First-principles data

r2SCAN+rVV10 shifted to the HSE06 gap gives C11H10N4 in P-1, No. 2 an onset of direct absorption at 1 per μm of 3.83 eV, a theoretical onset above band gap of 0.08 eV, an onset of direct absorption at 10 per μm of 4.00 eV, a direct absorption at 589 nm of 0.00 per μm and an efficiency of an ideal solar cell 0.5 μm thick by direct absorption of 0.2 %. hybrid DFT (HSE06) gives Ag3Ta5 in Cmm2, No. 35 a volume of 17.9 Å³ per atom. r2SCAN+rVV10 predicts that Cs6CdCl8 in Fm-3m has an electrons per atom (filled shells, Cs 5p) of 6.0, a band centre from the valence band top (filled shells, Cs 5p) of -6.02 eV, an electrons per atom (filled shells, Cd 4d) of 10, a band centre from the valence band top (filled shells, Cd 4d) of -5.91 eV, an electrons per atom (filled shells, Cl 3p) of 5.8 and a band centre from the valence band top (filled shells, Cl 3p) of -0.56 eV. r2SCAN+U+rVV10 gives VOBr in Pmmn, No. 59 (at 300 K) a median speed (heat carriers along the worst direction) of 1.5 km/s and a median lifetime (heat carriers along the worst direction) of 61 ps. r2SCAN+rVV10 gives La5NSe4 in I4/mmm, No. 139 a reflectance (450 nm) of 15 %, a reflectance (550 nm) of 10 %, a reflectance (633 nm) of 26 % and a reflectance (650 nm) of 34 %. DFT (r2SCAN) gives CoW in P6_3/mmc, No. 194 (remark: the magnetic order is undecided) a largest atomic moment of 0.73 μB, a magnetisation of 0.00 T, a size of the spin polarisation at Fermi level of 0.00 % and a lead of parallel spins over the best other order of -1 meV per magnetic atom. DFT (r2SCAN) predicts that Cu3Pt2Mn in Fddd, No. 70 has a largest spin moment within a sphere of 3.88 μB. HSE06 with spin–orbit coupling gives holes in Ga5O8H in P6_3mc, No. 186 a Seebeck coefficient at 300 K (doping 1e+18 per cm³) of 733 μV/K, a Seebeck coefficient at 300 K (doping 1e+19 per cm³) of 534 μV/K, a Seebeck coefficient at 300 K (doping 1e+20 per cm³) of 337 μV/K and a Seebeck coefficient at 300 K (doping 1e+21 per cm³) of 150 μV/K. r2SCAN+U gives Li2FeSnO4 in C2/c a distance to the next valence band of its spin of 0.00 eV. LAK gives CrBiBr6 in C2, No. 5 a magnetic moment of 0.38 μB per atom. r2SCAN+rVV10 gives TlCsGeBr4 in I4mm, No. 107 an electron mass (in the ab plane) of 0.17 m_e and an electron mass (along c) of 10 m_e. Experiment gives unstrained MnLaGe (P4/nmm) an ordered moment of 2.41 μB (for Mn, 280 K, neutron powder diffraction). DFT (PBEsol) predicts that MnLaGe in P4/nmm, No. 129 (+2% uniaxial strain along [001]) has a density of states within about 0.2 eV of the Fermi level of 0.782 states/eV per atom, a spin polarisation near the Fermi level of -70.06 %, a largest spin moment on one atom of 2.021 μB, a magnetocrystalline anisotropy (positive for an easy axis) of 0.201 meV/atom, a magnetocrystalline anisotropy per volume (positive for an easy axis) of 1.562 MJ/m³ and an orbital moment of the most magnetic element of 0.015 μB.